- MgAt₂ (space group P3̄m1): rev-vdW-DF2 (remark: without LO-TO splitting) ω_max(Γ) 243 cm⁻¹
- Co₂CaSiSb (space group I4mm), biaxially strained by +2.4% in the (001) plane, cell otherwise fixed: MACE-MPA-0 (machine-learned potential) (remark: without LO-TO splitting) ω_max(Γ) 313 cm⁻¹
- Hg₃MgS₄ (space group P3m1): DFT-r2SCAN (remark: without LO-TO splitting) ω_max(Γ) 347 cm⁻¹
- Al₃Ga₂P₄As (space group Imm2), at a pressure of 2 GPa: DFT-PBEsol (remark: without LO-TO splitting) ω_max(Γ) 468 cm⁻¹
- PtAuTeO6 (space group C2/c): DFT-r2SCAN (remark: without LO-TO splitting) ω_max(Γ) 665 cm⁻¹
- corundum-type indium sulphide, -2% (112̄0) biaxial strain: DFT-r2SCAN (remark: without LO-TO splitting) ω_max(Γ) 356 cm⁻¹ [observed: unstrained In2S3 (beta, I41/amd): highest zone-centre phonon = 368 cm⁻¹ (300 K, Raman)]
- SnPb₅S₅Te (space group P3m1): rVV10 (remark: without LO-TO splitting) ω_max(Γ) 231 cm⁻¹
- FeV₁₁ (space group Immm): PET-OMat-S (machine-learned potential) (remark: without LO-TO splitting) ω_max(Γ) 283 cm⁻¹